First-principles data

According to r²SCAN+rVV10, Fr₂CuSb (space group Cmcm) has an energy above hull of 33 meV/atom, a density of 6.43 g/cm³ and a formation energy with spin-orbit coupling of -0.370 eV/atom.
At the r²SCAN level, NaH₂PO₄·2H₂O (space group P2₁2₁2₁) shows an energy above hull of 0.0 meV/atom, a cohesive energy of 4.08 eV/atom and a density of 1.96 g/cm³. Measurements on it find a density of 1.91 g/cm³ (orthorhombic, 298 K).
According to r²SCAN+rVV10, AgTeCl₅ (space group Cc) has an energy above hull of 54 meV/atom, a cohesive energy of 2.46 eV/atom, a density of 3.47 g/cm³ and a formation energy with spin-orbit coupling of -0.704 eV/atom.
According to r²SCAN+rVV10, TlGeICl₂ (space group Cm) has an energy above hull of 48 meV/atom, a cohesive energy of 2.94 eV/atom, a density of 4.75 g/cm³ and a formation energy with spin-orbit coupling of -0.804 eV/atom.
According to r²SCAN, ZnInPS (space group R3m) has an energy above hull of 67 meV/atom, a cohesive energy of 3.17 eV/atom and a density of 4.40 g/cm³.
At the r²SCAN+rVV10 level, TlAgSbBr₅ (space group C2/c) shows an energy above hull of 58 meV/atom, a cohesive energy of 2.60 eV/atom, a density of 5.34 g/cm³ and a formation energy with spin-orbit coupling of -0.607 eV/atom.
At the r²SCAN+rVV10 level, C₁₆H₁₃BrO₂S (space group P1̄) shows an energy above hull of 221 meV/atom, a cohesive energy of 5.05 eV/atom and a density of 1.74 g/cm³.
At the r²SCAN+U level, CoFeGe₂O₆ (space group C2/c) shows an energy above hull of 14 meV/atom and a density of 5.26 g/cm³.
At the r²SCAN level, RbLa2C6O6N6Cl (space group P63/m) shows an energy above hull of 11 meV/atom, a cohesive energy of 6.02 eV/atom and a density of 3.69 g/cm³.
At the r²SCAN level, LiSr₂AtO₆ (space group C2/m) shows an energy above hull of 0.0 meV/atom, a density of 6.07 g/cm³ and a formation energy with spin-orbit coupling of -1.771 eV/atom.
At the r²SCAN+rVV10 level, LaNdH₂I₄ (space group P6̄m2) (remark: 4f levels left out) shows an energy above hull of 3 meV/atom, a density of 5.64 g/cm³ and a formation energy with spin-orbit coupling of -1.460 eV/atom.
According to r²SCAN+rVV10, SrPb₂Br₆ (space group C2/m) has an energy above hull of 30 meV/atom, a cohesive energy of 3.37 eV/atom, a density of 5.22 g/cm³ and a formation energy with spin-orbit coupling of -1.416 eV/atom.
At the r²SCAN+U+rVV10 level, Rb₂CaMnI₆ (space group R3̄) shows an energy above hull of 39 meV/atom, a density of 4.20 g/cm³ and a formation energy with spin-orbit coupling of -1.453 eV/atom.
According to r²SCAN+rVV10, Bi(HSeO₃)(SeO₃) (space group Cc) has an energy above hull of 7 meV/atom, a cohesive energy of 3.78 eV/atom, a density of 5.45 g/cm³ and a formation energy with spin-orbit coupling of -0.991 eV/atom.
At the r²SCAN level, Bi2O3(SeO4) (space group P1) shows an energy above hull of 201 meV/atom, a cohesive energy of 3.49 eV/atom, a density of 6.94 g/cm³ and a formation energy with spin-orbit coupling of -0.693 eV/atom.
At the r²SCAN level, CaCN₂ (space group P2₁/c) shows an energy above hull of 67 meV/atom, a cohesive energy of 5.78 eV/atom and a density of 2.36 g/cm³. In the lab, CaCN2 (hexagonal, R-3m) shows a density of 2.29 g/cm³ (298 K).
According to r²SCAN, Rb₂BaPt₂(CN)₈ (space group P4/mmm) has an energy above hull of 39 meV/atom, a cohesive energy of 5.72 eV/atom, a density of 3.53 g/cm³ and a formation energy with spin-orbit coupling of -0.280 eV/atom.
According to r²SCAN+rVV10, Ag₂ZnI₃Br (space group Pmn2₁) has an energy above hull of 26 meV/atom, a cohesive energy of 2.47 eV/atom, a density of 5.31 g/cm³ and a formation energy with spin-orbit coupling of -0.475 eV/atom.
According to r²SCAN, K₃AgMo₂O₈ (space group P3̄m1) has an energy above hull of 14 meV/atom, a cohesive energy of 4.84 eV/atom and a density of 3.77 g/cm³.
At the r²SCAN level, CuRhSiS₄ (space group Imma) shows an energy above hull of 0.0 meV/atom, a cohesive energy of 4.38 eV/atom and a density of 4.64 g/cm³.
According to r²SCAN+U, Sr₂Ni(PO₄)₂ (space group P2₁/c) has an energy above hull of 0.0 meV/atom and a density of 4.04 g/cm³.
At the r²SCAN+rVV10 level, Ba₂SnAs₂ (space group P2₁/c) shows an energy above hull of 12 meV/atom, a cohesive energy of 3.91 eV/atom, a density of 5.44 g/cm³ and a formation energy with spin-orbit coupling of -1.099 eV/atom.
At the r²SCAN+U+rVV10 level, MgV₆O₅F₁₉ (space group P1) shows an energy above hull of 39 meV/atom and a density of 3.45 g/cm³.
According to r²SCAN+U, Rb₃UF₇ (space group Cm) has an energy above hull of 16 meV/atom and a density of 4.38 g/cm³.
According to r²SCAN+rVV10, TlAlPo₂ (space group I4/mcm) has an energy above hull of 0.0 meV/atom, a cohesive energy of 3.09 eV/atom, a density of 8.21 g/cm³ and a formation energy with spin-orbit coupling of -0.225 eV/atom.
According to r²SCAN, SrCu₂TiS₄ (space group I222) has an energy above hull of 81 meV/atom, a cohesive energy of 4.49 eV/atom and a density of 3.82 g/cm³.
According to r²SCAN, Nd3InS6 (space group Pnnm) (remark: 4f levels left out) has an energy above hull of 0.0 meV/atom and a density of 5.32 g/cm³.
At the r²SCAN+U level, MgCo₂O₄ (space group Fd3̄m) shows an energy above hull of 0.0 meV/atom and a density of 5.18 g/cm³.
At the r²SCAN level, Tm₃Au₃Sb₄ (space group I4̄3d) (remark: 4f levels left out) shows an energy above hull of 0.0 meV/atom, a density of 11.15 g/cm³ and a formation energy with spin-orbit coupling of -0.876 eV/atom.
According to r²SCAN+U+rVV10, In5Ti2Cl12 (space group C2/m) has an energy above hull of 54 meV/atom and a density of 3.65 g/cm³.
At the r²SCAN+rVV10 level, BiBr₃ (space group C2/m) shows an energy above hull of 0.0 meV/atom, a cohesive energy of 2.56 eV/atom, a density of 5.28 g/cm³ and a formation energy with spin-orbit coupling of -0.720 eV/atom. Experimentally, BiBr3 (P21/c) has a cohesive energy of 1.96 eV per atom (heats of formation), a density of 5720 kg/m³, or 5.72 g/cm³ (298 K) and a formation enthalpy of -276 kJ/mol (at 298 K).
At the r²SCAN+U level, BiMn₂O₂(PO₄) (space group Pnma) shows an energy above hull of 0.0 meV/atom, a density of 5.61 g/cm³ and a formation energy with spin-orbit coupling of -2.113 eV/atom.